## Cr₂TiH₆ (space group #71)
r²SCAN results
calculated VBM–CBM gap: 0.00 eV

## Al₃Ga₃In₂N₈ (space group #6), [001], [010] shear strain component = +2.25%
HSE06@PBE results
calculated smallest direct gap: 2.093 eV

## FeMnF₆ (space group #15)
r²SCAN+U results
max. AM spin splitting: 0.33 eV

## Gd2MnFeC4 (space group Pm), double counting: fixed, kelvin: 600
PBEsol+DMFT at 600 K with a fixed double counting, paramagnetic results
paramagnetic DMFT band gap: 0.0 eV
DMFT persistent local moment: 1.8 μ_B
instantaneous local moment from dynamical mean-field theory: 2.56 μ_B

## iron(II) metasilicate (space group #62)
r²SCAN results
site magnetic moment (max.): 3.41 μ_B
Js: 0.00 T
magnetic energy difference ΔE = E_other − EFM (lowest-energy other order): -30 meV per magnetic atom

## AgLi₂P (space group #194)
r²SCAN+rVV10 results
mass per unit volume: 3.82 g/cm3
energy relative to the most stable decomposition products: 200 meV atom⁻¹
cohesive energy of the solid: 2.84 eV atom⁻¹
DOS at the Fermi level: 0.12 per eV per atom

## Li₁₄Si₃O₁₃ (space group #5)
r²SCAN results
enthalpy of formation: -2.45 eV atom⁻¹

## 3R-molybdenum(IV) selenide
r²SCAN, of the electrons alone, at long wavelengths results
optical birefringence: 1.388
refractive index: 3.605
expt.: MoSe2 (P63/mmc): refractive index 4.22; MoSe2 (layered, uniaxial, P63/mmc): size of the birefringence 1.44 (at 1550 nm, optically negative, spectroscopic ellipsometry)